When tetragonal ordered In0.8Al0.2N (I-4m2, #119) is calculated with PBEsol, the single-crystal elastic constant C44 is 87.81 GPa, the VRH Poisson's ratio is 0.317, the theoretical Vickers hardness (H_v, empirical model) is 9.226 GPa, the longitudinal sound speed in the polycrystalline material is 5.955 km/s, the speed of sound (shear waves, polycrystal) is 3.080 km/s and the θ_D from elastic constants is 422.5 K. When Sc2Cu9Ga (P4/mmm) (on the lattice of Sc2Co9Ga) is calculated with MACE-MPA-0 (machine-learned potential), the single-crystal elastic constant C44 is 74.27 GPa, the VRH Poisson's ratio is 0.386, the longitudinal sound speed in the polycrystalline material is 5.563 km/s, the speed of sound (shear waves, polycrystal) is 2.400 km/s and the θ_D from elastic constants is 348.1 K. We ran MACE-MPA-0 (machine-learned potential) on Zn6SSeTe4 (P3m1) and found that its single-crystal elastic constant C44 is 17.43 GPa, its VRH Poisson's ratio is 0.314, its longitudinal sound speed in the polycrystalline material is 3.791 km/s, its speed of sound (shear waves, polycrystal) is 1.975 km/s and its θ_D from elastic constants is 218.6 K. We ran PET-OMat-S (machine-learned potential) on tetragonal MnFe4Pd2Ni (P4/mmm, #123) and found that its single-crystal elastic constant C44 is 112.0 GPa, its VRH Poisson's ratio is 0.288, its longitudinal sound speed in the polycrystalline material is 5.741 km/s, its speed of sound (shear waves, polycrystal) is 3.133 km/s and its θ_D from elastic constants is 448.3 K. When rhombohedral RbAuH2 (R-3m, #166) is calculated with PET-MAD-S 1.6 (machine-learned potential) (remark: doubtful: it relaxed to a cell whose proportions differ from the given one's by over 8%), the single-crystal elastic constant C44 is 5.93 GPa, the VRH Poisson's ratio is 0.306, the longitudinal sound speed in the polycrystalline material is 1.938 km/s, the speed of sound (shear waves, polycrystal) is 1.024 km/s and the θ_D from elastic constants is 118.4 K. We ran SevenNet-0 (machine-learned potential) on SrCO3 (R3m) and found that its single-crystal elastic constant C44 is 19.52 GPa, its VRH Poisson's ratio is 0.263, its longitudinal sound speed in the polycrystalline material is 4.823 km/s, its speed of sound (shear waves, polycrystal) is 2.735 km/s and its θ_D from elastic constants is 380.8 K. In experiments on SrCO3 (Pnma), the longitudinal speed of sound is 5.3 km/s (isotropic average from Brillouin elastic constants) and the transverse speed of sound is 2.8 km/s (isotropic average from Brillouin elastic constants). We ran PET-OMat-S (machine-learned potential) on tetragonal Ti2Pd2GaBi (I-42d, #122) and found that its single-crystal elastic constant C44 is 51.74 GPa, its VRH Poisson's ratio is 0.321, its longitudinal sound speed in the polycrystalline material is 4.513 km/s, its speed of sound (shear waves, polycrystal) is 2.316 km/s and its θ_D from elastic constants is 286.6 K. We ran PET-OMAD-S (machine-learned potential) on trigonal LaInGe (P3m1, #156) and found that its single-crystal elastic constant C44 is 37.63 GPa, its VRH Poisson's ratio is 0.339, its longitudinal sound speed in the polycrystalline material is 3.267 km/s, its speed of sound (shear waves, polycrystal) is 1.612 km/s and its θ_D from elastic constants is 180.7 K. When rhombohedral BaCaPdCd (R3m, #160) is calculated with HSE06, the single-crystal elastic constant C44 is 11.08 GPa. When NbNi (P4/mmm) is calculated with HSE06, the single-crystal elastic constant C44 is 106.6 GPa. When tetragonal RuCu2Al4 (I4/mmm, #139) is calculated with MACE-MPA-0 (machine-learned potential), the single-crystal elastic constant C44 is 90.98 GPa, the VRH Poisson's ratio is 0.300, the longitudinal sound speed in the polycrystalline material is 6.462 km/s, the speed of sound (shear waves, polycrystal) is 3.453 km/s and the θ_D from elastic constants is 468.7 K. When Pd10AlGaAs2 (I4/mmm) is calculated with SevenNet-l3i5 (machine-learned potential), the single-crystal elastic constant C44 is 62.83 GPa, the VRH Poisson's ratio is 0.359, the longitudinal sound speed in the polycrystalline material is 4.731 km/s, the speed of sound (shear waves, polycrystal) is 2.218 km/s and the θ_D from elastic constants is 295.8 K. When CaTi2Ga4 (I4/mmm) is calculated with PET-OMat-S (machine-learned potential), the single-crystal elastic constant C44 is 47.98 GPa, the VRH Poisson's ratio is 0.220, the longitudinal sound speed in the polycrystalline material is 5.156 km/s, the speed of sound (shear waves, polycrystal) is 3.088 km/s and the θ_D from elastic constants is 388.3 K. When hexagonal SrAl2 (P6/mmm, #191) (using the SrGa2 cell parameters) is calculated with PET-OMAD-S (machine-learned potential), the single-crystal elastic constant C44 is 30.53 GPa, the VRH Poisson's ratio is 0.253, the longitudinal sound speed in the polycrystalline material is 5.571 km/s, the speed of sound (shear waves, polycrystal) is 3.203 km/s and the θ_D from elastic constants is 362.1 K. When SbInSe3 (R3c) is calculated with r2SCAN, the single-crystal elastic constant C44 is 4.04 GPa. When Ga5AlN4P2 (P3m1) is calculated with PET-MAD-S 1.6 (machine-learned potential), the single-crystal elastic constant C44 is 67.51 GPa, the VRH Poisson's ratio is 0.280, the theoretical Vickers hardness (H_v, empirical model) is 10.82 GPa, the longitudinal sound speed in the polycrystalline material is 6.896 km/s, the speed of sound (shear waves, polycrystal) is 3.810 km/s and the θ_D from elastic constants is 526.4 K.